DFT results

GGA-PBEsol gives nickel boride (NiB) in No. 63 (at 3 GPa) an electron-phonon coupling parameter of 0.222 and an electronic MFP λe (T = 300 K) of 12.00 nm.
r²SCAN predicts that rubidium rhodium oxide (Rb₃RhO₃) in No. 63 has a ΔEf of -1.08 eV/atom.
r²SCAN gives strontium iron ruthenium oxide (Sr₂FeRuO₆) in No. 123 a largest atom-resolved magnetic moment of 3.74 μB, a magnetization of 0.00 T and an energy by which FM order is favored over the best competing order of -84 meV per magnetic atom.
r²SCAN predicts that the Re-Pt compound Re₄Pt₃ in No. 123 has a ΔEf of 0.38 eV/atom.
GGA-PBEsol gives Zr-site Nb (NbZr) in Zr₂CN in No. 166 (1 of 14 replaced) a near-Fermi-level density of states (DOS, window half-width ≈ 0.4 eV) of 0.268 states/eV per atom.
GGA-PBEsol gives fcc Ir in Fm-3m (-1.5% biaxial strain in the (001) plane) a density ρ of 23.14 g cm⁻³, a mean NN distance of 2.668 Å, a shortest bond length from Ir to its first coordination sphere of 2.668 Å, a distance from iridium to the furthest atom in its first coordination sphere of 2.704 Å and a (001) out-of-plane strain of 1.184 %. In the lab, unstrained Ir (fcc, Fm-3m) shows a density of 22.4 g/cm³ (293 K).
r²SCAN gives the Ti-Fe-Co compound TiFeCo₂ in No. 225 a maximum atom-resolved spin moment of 3.074 μB.
r²SCAN+rVV10 predicts that lithium tin phosphide (LiSn₂P₂) in No. 166 has an atomic volume of 23.7 Å^3/atom.
r²SCAN+rVV10 gives cesium lanthanum telluride (CsLa₅Te₈) in No. 12 a calculated bandgap energy of 1.58 eV.
GGA-PBE predicts that the Mn-Pd-Ag compound Mn₂Pd₃Ag₃ in No. 107 (ε = +1.5% along [001], all other strain components zero) has a near-Fermi-level density of states (DOS, window half-width ≈ 0.2 eV) of 0.347 states/eV per atom, a DOS spin polarization near EF of -7.62 %, a maximum atom-resolved spin moment of 4.034 μB, an E(ε) − E(0) of 1.376 meV atom⁻¹ and a stress along the uniaxial loading direction (positive for tension) of 2.262 GPa.
r²SCAN predicts that ZrTaAl2 in P4/mmm has a lowest Γ-point phonon frequency excluding acoustic modes (imaginary reported as negative) of 103.6 cm⁻¹, a phonon contribution to the basal-plane electrical resistivity at 300 K of 14.34 μΩ cm, a 300 K lattice-scattering resistivity along c of 17.90 μΩ cm, an electron-phonon coupling parameter of 0.426 and an electronic MFP λe (T = 300 K) of 8.715 nm.
r²SCAN gives HfPdAu2 in Pmn21 a ΔEf of -0.65 eV/atom.
GGA-PBE gives thorium boride (ThB₄) in No. 127 a ΔEf of -0.62 eV/atom. As measured, it has a formation enthalpy of -217.6 kJ/mol, or -0.4511 eV/atom (tetragonal, 298 K).
PBE+D3 gives CdZnSi₂O₆ in No. 8 (biaxially strained by +0.75% in the (010) plane) (remark: doubtful) a hole effective mass (harmonic mean over directions) of 0.872 m_e.
GGA-PBE gives InAlN2 in Cm a calculated bandgap energy of 1.22 eV. As measured, Al0.5In0.5N (alloy, wurtzite, P63mc) has an optical gap of 2.56 eV (film, sputtered on sapphire, degenerate n-type 10^20-10^21 cm-3, Burstein-Moss shifted).
GGA-PBEsol predicts that β-ZrSb₂ has an atomic volume of 23.4 Å^3/atom. In the lab, ZrSb2 (Pnnm) shows a volume of 24.13 Å³/atom (diffraction).
GGA-PBE predicts that lanthanum nickel oxide (LaNi₂O₄) in No. 88 has a largest atom-resolved magnetic moment of 0.40 μB, a magnetization of 0.14 T, an absolute spin polarisation at the Fermi level of 100 % and an energy by which FM order is favored over the best competing order of 15 meV per magnetic atom.
r²SCAN+rVV10 predicts that the Y-Ag-Bi compound YAgBi₂ in No. 129 has a max. eigenvalue of the ωp tensor of 5.41 eV and an ωp,mid/ωp,min of 1.8.
r²SCAN+U+rVV10 predicts that Ba₂CrO₅C in No. 113 has a ΔEf of -2.49 eV/atom.
r²SCAN predicts that γ-BiB₃O₆ has a self-trapping energy EST of a hole of 0.59 eV and a depth of the hole polaron level of 1.78 eV.
a learned potential, quasi-harmonic to first order, on a structure that the potential relaxed and DFT didn't predicts that potassium molybdenum arsenide (K₂Mo₃As₃) in No. 187 has an αL (directional avg., 300 K, ML potential) of 16.9 ppm/K, a Grüneisen parameter γ at 300 K (MLIP) of 1.15, an αV KT (300 K, ML potential) of 1.85 MPa/K, a linear thermal expansion coefficient along the a axis at 300 K from a machine-learning potential of 19.2 ppm/K, a MLIP-predicted axial thermal expansion coefficient αb at 300 K of 19.2 ppm/K and an αc (300 K, MLIP) of 12.4 ppm/K.
r²SCAN gives pyrite-type ZnSe₂ in No. 205 a net magnetization of 0.00 μ_B/atom.
r²SCAN+U predicts that CoTaO4 in C2/m has a density ρ of 7.16 g cm⁻³.
r²SCAN predicts that CsPdF3 in P63/mmc has a ΔEf of -2.13 eV/atom.